| compound | unit cell volume, lab-measured |
|---|---|
| BaBi6P4O20 (P-1, 31 atoms per cell, 293 K, diffraction) | 428.2 Å³, or 13.81 Å³ per atom |
| PbC4N6 (Pnma, Z = 4, 293 K, diffraction) | 646.2 Å³, or 14.69 Å³ per atom |
| MgIn2S4 (spinel, Fd-3m, Z = 8, inverse spinel) | 1228 Å³, or 21.92 Å³ per atom |
| NpMn2Si2 (ThCr2Si2 type, I4/mmm, 10 atoms per cell) | 144.7 Å³, or 14.47 Å³ per atom |
| Be2Te7Cl6 (Pnnm, Z = 2, diffraction) | 878.7 Å³, or 29.29 Å³ per atom |
| CeAgGe (P63mc, 6 atoms per cell, diffraction) | 137.9 Å³, or 22.98 Å³ per atom |
| V3Pd (Pm-3n, Z = 2, diffraction) | 112.5 Å³, or 14.07 Å³ per atom |
| CuH8C4Br2N2O4 (C2/c, 84 atoms per cell, 150 K, diffraction) | 950 Å³, or 11.31 Å³ per atom |